* Cu3TiCl6 (No. 157): r²SCAN+U+rVV10 largest site-resolved magnetic moment 0.85 μ_B, J_s 0.00 T, lowest energy among non-FM spin configurations, referenced to FM -2 meV per magnetic atom
* CrBr2 (chromium(II) bromide) (No. 12), nanosheet, 4 layers: PBE+D3(BJ) (remark: not the ground state) cleaving energy 0.26 J/m2
* w-BN (P63mc): GGA-PBEsol lowest optical phonon frequency at Γ (imaginary shown as negative) 468.5 cm⁻¹, mean phonon thermal conductivity κ_ph at a temperature of 300 K 697.7 W/m·K, κ_ph(300 K) perpendicular to the c axis 711.2 W/m·K, c-axis lattice thermal conductivity at 300 K 670.6 W/m·K, orientation-averaged phonon thermal conductivity at 300 K for isotopically pure material 1291 W/m·K; vs experiment: BN (cubic, F-43m): thermal conductivity 760 W/(m K) (300 K); BN (h-BN, P63/mmc): thermal conductivity 602 W/(m K) (in the basal plane, 298 K, trilayer, uncertainty 247); BN (hexagonal, P63/mmc): thermal conductivity 3 W/(m K) (along c, approximate value)
* PbLaAlTiO6 (No. 146): HSE06 hybrid DFT theoretical E_gap 3.75 eV
* tetragonal lanthanum dicarbide (No. 139): PET-OMat-S (machine-learned potential) lowest optical phonon frequency at Γ (imaginary shown as negative) 262.1 cm⁻¹
* AlB2-type scandium diboride, +1.6% biaxial strain in the (10-10) plane: GGA-PBEsol lowest optical phonon frequency at Γ (imaginary shown as negative) 404.3 cm⁻¹, electron-phonon coupling strength λ 0.316, electron mean free path at 300 K 12.52 nm
* YIn(BO3)2 (No. 148): HSE06 hybrid DFT theoretical E_g (direct) 6.36 eV
* MnCO3·2H2O (C2/c), double counting: following, kelvin: 600: PBEsol+DMFT at 600 K magnetic-ion contribution to the states at the poorer edge of the DMFT gap (0 if there is no gap or a wide band sets it) 7 %, mean persistent Mn moment (DMFT) 4.9 μ_B
* CuNiCl4 (No. 65), on the lattice of CuFeCl4: GGA-PBEsol magnetic moment 0.18 Bohr magnetons per atom
* NaCl-type tin monophosphide: isotropic Eliashberg theory in r²SCAN superconducting transition temperature from isotropic Eliashberg theory 2.5 K; vs experiment: superconducting temperature 2.8 K
* 1T-hafnium disulfide (No. 164), nanosheet, 3 layers: SevenNet-0+D3(BJ) (machine-learned potential) cleaving energy 0.44 J/m2
* Nb4SiSb2 (No. 140): r²SCAN+rVV10 mass density 8.03 g/cm^3, cohesive energy of the solid 5.90 eV per atom, DOS at E_F 0.593 per eV per atom
* ordered W0.5Mo0.5N (No. 156): PET-OMat-S (machine-learned potential) Hill shear modulus 65.83 GPa, E_VRH 183.0 GPa, elastic constant C11 337.7 GPa, elastic constant C12 222.0 GPa, elastic constant C13 205.2 GPa, elastic constant C33 631.5 GPa
* Ra2CuScO4 (No. 123): HSE06 hybrid DFT theoretical E_gap 3.64 eV
* B2 ScCu (Pm-3m): r2SCAN meta-GGA magnetic moment 0.00 Bohr magnetons per atom
* TaMnCoAl (F-43m): rSCAN conduction-band effective mass 1.03 m_e